When trigonal Sn7Ge9 (P3m1, trigonal) is calculated with PET-OMAD-S (machine-learned potential), the formation energy is 0.06 eV per atom.
When Sc5Rh6In (Immm) is calculated with r²SCAN, the volume is 16.4 Å³ per atom.
As measured, unstrained Mn3Ge (Pm-3m) has an ordered moment of 0.87 μB (powder, for Mn, saturation magnetisation per Mn). We ran optB86b-vdW on Cu3Au-type Mn3Ge (+2% biaxial strain parallel to (001)) and found that its density of states within about 0.2 eV of the Fermi level is 1.152 states/eV per atom, its mean Fermi velocity is 1.895 10⁵ m/s, its spin polarisation near the Fermi level is 49.29 %, its largest spin moment on one atom is 1.711 μB, its energy relative to the unstrained cell is 1.814 meV/atom and its mean in-plane stress, positive in tension is 1.008 GPa.
We ran r²SCAN on orthorhombic Zn3YbO4 (Cmmm, orthorhombic) and found that its site moments (Yb) is 0.32 μB.
When kotulskite (palladium monotelluride) (P63/mmc, hexagonal) is calculated with optB88-vdW, the lowest optical phonon at the zone centre (negative if imaginary) is 73.00 cm⁻¹.
When Ti2Fe2Rh2GaAl (P-4m2) is calculated with r²SCAN, the energy above hull is 30 meV/atom, the cohesive energy is 5.16 eV/atom and the density is 8.14 g/cm³.
We ran PBEsol on trigonal Zn5CdSSe5 (P3m1, trigonal) (uniaxial strain ∥ [11-20]: -2.4%, transverse dimensions constant) and found that its mean electron effective mass is 0.10 electron masses.
We ran HSE06 on Rb2NaGdH6 (Fm-3m) (remark: the magnetic order is undecided) and found that its net magnetic moment is 0.00 μB per atom.
We ran r2SCAN+rVV10 with HSE06 band edges on InI (010) with a BaTiF6 (11-20) overlayer and found that its valence offset (film less substrate) is -5.86 eV and its conduction offset (film less substrate) is -0.643 eV.
In experiments on unstrained BeSe (F-43m), the band gap is 4.2 eV. We ran LDA on wurtzite beryllium selenide (under biaxial strain of +3% in the (11-20) plane, other dimensions fixed) and found that its computed band gap is 3.36 eV.
In experiments on Fe4UP12 (Im-3), the electronic permittivity is 17 (filled skutterudite, cubic, single crystal, infrared reflectance with Kramers-Kronig analysis). We ran r2SCAN shifted to the HSE06 gap on cubic Fe4UP12 (Im-3, cubic) and found that its refractive index at long wavelengths is 4.17, its electronic permittivity is 17.4, its refractive index at 589 nm is 5.12, its onset of direct absorption at 1 per μm is 1.49 eV, its computed onset above band gap is 0.41 eV and its onset of direct absorption at 10 per μm is 2.08 eV.
When Ca2Ag3Zn4 (Fmmm) is calculated with r²SCAN, the colour CIELAB (L*) is 91, the colour CIELAB (a*) is 0.00, the colour CIELAB (b*) is 3 and the colour CIELAB (C*) is 3.
When trigonal Al3GaIn2P6 (P31m, trigonal) is calculated with PBEsol, the volume is 21.9 Å³ per atom.
We ran r²SCAN on tetragonal Cu4La2AsP3 (P-4m2, tetragonal) and found that its bulk modulus is 108 GPa.
When electrons in CeHf3O8 (P1) is calculated with r2SCAN + SOC (remark: The electrons are so heavy that they may hop rather than move in bands, which the calculation assumes), the highest power factor over relaxation time (300 K) is 0.82 ×10¹⁰ W/(m K² s), the highest power factor over relaxation time (600 K) is 0.58 ×10¹⁰ W/(m K² s) and the highest power factor over relaxation time (900 K) is 0.48 ×10¹⁰ W/(m K² s).
When tetragonal FeBaO2H (P4/mmm, tetragonal) (magnetic ordering: 120° spiral) is calculated with LDA, the net magnetic moment is 0.00 μB per atom.
When triclinic Tc2SeS3 (P-1, triclinic) is calculated with r2SCAN+rVV10, the electron mass within layers is 1.2 m_e, the electron density of states mass is 2.9 m_e, the effective density of conduction states at 300 K is 1.2e+20 per cm³, the distance to the next conduction band is 0.25 eV, the hole mass is 1.2 m_e and the hole mass within layers is 1.3 m_e.
When monoclinic bismuth disulfide (C2/m, monoclinic) is calculated with r2SCAN + SOC (remark: The undoped crystal's own electrons and holes change the coefficient by 10 μV/K or more up to 10¹⁸ per cm³ at 900 K, and the second set's often at heavier doping and lower temperature too. Those values hang on the gap, and on giving electrons and holes the same relaxation time. r2SCAN usually makes a gap too narrow. HSE06 gives these bands a gap of 1.23 eV), the undoped conductivity over relaxation time (600 K) is 0.00095 ×10¹⁸ per Ω m s and the undoped conductivity over relaxation time (900 K) is 0.037 ×10¹⁸ per Ω m s.
When cubic AlPt7 (Fm-3m, cubic) is calculated with optB86b-vdW, the volume is 15.2 Å³ per atom.
We ran AM05 on tetragonal Fe2MnGe (P4/mmm, tetragonal) and found that its computed band gap is 0.00 eV.
We ran r²SCAN on cubic KRbCsSb (F-43m, cubic) and found that its computed band gap is 1.46 eV.
We ran r2SCAN+U on melilite CoSr2Si2O7 and found that its isochoric specific heat at 298 K is 0.530 J/(g K).
When tetragonal InNiTeO6 (P42nm, tetragonal) is calculated with r2SCAN+U, the energy above hull is 99 meV/atom, the density is 6.45 g/cm³ and the formation energy with spin-orbit coupling is -1.286 eV/atom.
We ran r2SCAN+rVV10 on monoclinic Nb2AgPS10 (C2/c, monoclinic) and found that its elastic constant (C46) is -2.9 GPa.